Computed values

When MgIn4Bi2 (Cmmm) is calculated with HSE, the computed fundamental gap including spin–orbit effects is 0.00 eV. When NiPd3Au2 (Cmmm) is calculated with r²SCAN, the computed fundamental gap including spin–orbit effects is 0.00 eV. We ran r²SCAN on HgMnIO6 (C2) and found that its computed fundamental gap including spin–orbit effects is 0.00 eV. We ran r2SCAN+rVV10 on SnCrSe₄ (C2/m, #12) and found that its computed fundamental gap including spin–orbit effects is 0.00 eV. When Pt₁₂PdCr₃ (P4/mmm, #123) is calculated with r²SCAN, the computed fundamental gap including spin–orbit effects is 0.00 eV. When Zn₂PtHf (Cmcm, #63) is calculated with r²SCAN, the computed fundamental gap including spin–orbit effects is 0.00 eV. We ran r2SCAN+rVV10 on Pd₄CaBa₂Sb₃ (P4̄m2, #115) and found that its computed fundamental gap including spin–orbit effects is 0.00 eV. We ran r2SCAN+rVV10 on BaSr3Pt (I4mm) and found that its computed fundamental gap including spin–orbit effects is 0.00 eV. We ran r2SCAN+rVV10 on Cu₂Te₃ (C2/m, #12) and found that its computed fundamental gap including spin–orbit effects is 0.00 eV. When IrBa₃ (P6₃/mcm, #193) is calculated with r2SCAN+rVV10, the computed fundamental gap including spin–orbit effects is 0.00 eV. We ran r²SCAN on La3Ir2Ge4 (C2/m) and found that its computed fundamental gap including spin–orbit effects is 0.00 eV. When Pd₈Sb₂Se (C2/m, #12) is calculated with HSE, the computed fundamental gap including spin–orbit effects is 0.00 eV. We ran r2SCANh on Ta₁₁Ca₈AsO₃₈ (P2, #3) and found that its computed fundamental gap including spin–orbit effects is 4.27 eV, its density is 6.37 g/cm^3 and its energy relative to competing phases is 129 meV/atom. When Bi₂ScCa (R3̄m, #166) is calculated with r2SCAN+rVV10, the computed fundamental gap including spin–orbit effects is 0.00 eV. We ran HSE on a random alloy of MoTe₀.₂₃₃S₁.₇₆₇ (P6₃/mmc, #194) and found that its computed fundamental gap including spin–orbit effects is 1.48 eV, its smallest vertical energy gap at the Brillouin-zone points calculated is 2.74 eV and its computed band-gap bowing is -0.31 eV. When Nd2AuP3 (Pnma) is calculated with r²SCAN (remark: 4f levels left out), the computed fundamental gap including spin–orbit effects is 0.00 eV. When PtNi₂Si (P4/mmm, #123) is calculated with r²SCAN, the computed fundamental gap including spin–orbit effects is 0.00 eV. When MoZnSr₂O₆ (I4/m, #87) is calculated with GW (G0W0 from r2SCAN), the computed fundamental gap including spin–orbit effects is 3.97 eV. Experiment gives MoZnSr2O6 (I4/m) a band gap of 2.7 eV (powder, diffuse reflectance). When BaAuBi (P63/mmc) is calculated with HSE, the computed fundamental gap including spin–orbit effects is 0.00 eV. We ran HSE on V₇TaIn₂₄O₅₆ (Fmm2, #42) and found that its computed fundamental gap including spin–orbit effects is 2.86 eV. When SrPdPtP (Imm2) is calculated with r²SCAN, the computed fundamental gap including spin–orbit effects is 0.00 eV. When Zn₆Au₅Co (C2/m, #12) is calculated with r²SCAN, the computed fundamental gap including spin–orbit effects is 0.00 eV. We ran HSE on La₆SbAs₅ (C2/m, #12) and found that its computed fundamental gap including spin–orbit effects is 0.00 eV. When Sn₂Cr₇Ga₂Zn₂Ba₂O₂₂ (P3̄m1, #164) is calculated with r2SCAN+U, the computed fundamental gap including spin–orbit effects is 0.00 eV. When SnZn₃Mg₄ (P4/mmm, #123) is calculated with r²SCAN, the computed fundamental gap including spin–orbit effects is 0.00 eV. When Al₇Pt₄Ca₃ (C2/m, #12) is calculated with r²SCAN, the computed fundamental gap including spin–orbit effects is 0.00 eV. When Hf2PSe (R3m) is calculated with r²SCAN, the computed fundamental gap including spin–orbit effects is 0.00 eV. When ZnPt₂Y₂ (Immm, #71) is calculated with r²SCAN, the computed fundamental gap including spin–orbit effects is 0.00 eV. We ran r²SCAN on SnAuSc₄N₂ (P6̄m2, #187) and found that its computed fundamental gap including spin–orbit effects is 0.00 eV. When Tl3Pu3SnS8 (R-3m) is calculated with r2SCAN+rVV10, the computed fundamental gap including spin–orbit effects is 0.00 eV. We ran r²SCAN on Pt₆La₂Si (C2/m, #12) and found that its computed fundamental gap including spin–orbit effects is 0.00 eV. When PtPdSe₂ (P4̄m2, #115) is calculated with r²SCAN, the computed fundamental gap including spin–orbit effects is 0.00 eV.